DFT results

formula  space group  case  experiment  theory  result
B2NP  I-42d  +0.5% biaxial strain in the (110) plane  -  SevenNet-0 (machine-learned potential)  strain energy E_s 0.420 meV atom⁻¹; average of the two in-plane principal stresses (tension taken as positive) 1.590 GPa
RuCuLu2O6  P21/c  -  -  r2SCAN  theoretical density 9.06 g cm⁻³; energy above the convex hull of competing phases 42 meV atom⁻¹; cohesive energy E_c 6.00 eV/atom
Na2SiTe4  P-1  -  -  r2SCAN+rVV10  bulk modulus B 12 GPa
gallium oxide  Cc  -  Ga2O3 (α, R-3c): density 6.46 g/cm³  PBEsol  theoretical density 6.01 g cm⁻³
ZrCu2F10  P-6m2  -  -  r2SCAN  mean atomic volume 13.5 Å³ per atom
LiTcRu2Rh2  P-6m2  -  -  r2SCAN  formation energy from the elements -0.06 eV/atom
GaBP2  R3m  +1.8% shear strain between [0001] and [1-100]  -  PET-OMAD-S (machine-learned potential)  strain energy E_s 0.874 meV atom⁻¹; shearing stress (τ) 1.027 GPa
VTeS  P21/m  double counting: fixed, kelvin: 600  -  PBEsol+DMFT at 600 K with a fixed double counting, paramagnetic  calculated paramagnetic-phase band gap from dynamical mean-field theory 0.0 eV; effective mass enhancement from dynamical mean-field theory 2.0; Sommerfeld coefficient γ per formula unit from DMFT 14.1 mJ/(mol K²); largest long-time local moment (z component, paramagnetic DMFT) 0.9 μB; maximum root-mean-square z component of the instantaneous local moment in DMFT 2.01 μB
lanthanum trihydride  P63cm  -  -  r2SCAN  mean atomic volume 12.2 Å³ per atom
lithium molybdate  I4/mmm  -  Li2MoO4 (R-3): volume 13.49 Å³/atom (150 K, diffraction)  r2SCAN  mean atomic volume 16.8 Å³ per atom
CdBr2  P63mc  -  CdBr2 (R-3m): band gap 4.5 eV  HSE06  calculated E_gap 4.06 eV
TiTaNb2  P4mm  -  -  PBEsol  electronic DOS in a window of about ±0.2 eV centered on the Fermi energy 1.613 states/eV per atom; mean Fermi velocity ⟨v_F⟩ 3.842 10⁵ m/s; ħω_p (directional average) 7.030 eV; bare in-plane plasma frequency ω_p,ab 7.240 eV; Drude ħω_p (c-axis component) 6.591 eV; ρ_0λ averaged over transport directions 4.795 10⁻¹⁶ Ω m²